First-principles data

compound	space group	system	experimental value	functional	result
MoCoPt6	C2/m, monoclinic	-	-	DFT (r2SCAN)	Fermi-level DOS including spin-orbit effects 0.73 per eV per atom
PbBrF	P4/nmm, tetragonal	-	volume = 22.10 Å³/atom (diffraction)	DFT (r2SCAN)	average volume per atom 22.5 A^3/atom
Pt2SO	Fmmm, orthorhombic	-	-	DFT (PBEsol)	incompressibility 163 GPa
TiSe3	P21/m, monoclinic	-	-	r2SCAN+rVV10	titanium electric field gradient (Vzz) 0.51 ×10²¹ V/m²; η of the EFG at Ti 0.54; absolute value of the nuclear quadrupole coupling constant of titanium 3.04 MHz; highest ν_NQR(Ti) 0.630 MHz
HfV2C2	Immm, orthorhombic	-	-	r2SCAN+rVV10	average DOS within approximately ±0.2 eV of the Fermi level 0.335 states/eV per atom
C2H18N8O8P2	P-1, triclinic	conduction-band electrons	-	r2SCAN+SOC	600 K Seebeck coefficient when doped to 1e+18 carriers per cubic centimeter -610 uV/K; 600 K Seebeck coefficient when doped to 1e+19 carriers per cubic centimeter -413 uV/K; 600 K Seebeck coefficient when doped to 1e+20 carriers per cubic centimeter -230 uV/K; 600 K Seebeck coefficient when doped to 1e+21 carriers per cubic centimeter -99 uV/K
La2TiO5(101) surface	Pnma, orthorhombic	O-terminated, with Ti beneath	-	DFT (r2SCAN)	specific surface energy 1.02 J/m²
C12H36Br2P4Tc	I-42m, tetragonal	-	-	r2SCAN+rVV10	density-of-states mass of conduction electrons 4.9 m₀; conduction band effective density of states Nc at room temperature 2.7e+20 cm^-3; ΔE to next CB (same spin) 1.28 eV; energy separation to the opposite-spin conduction band minimum 1.27 eV; effective hole mass 10 m₀; effective hole mass for density of states calculations 5.6 m₀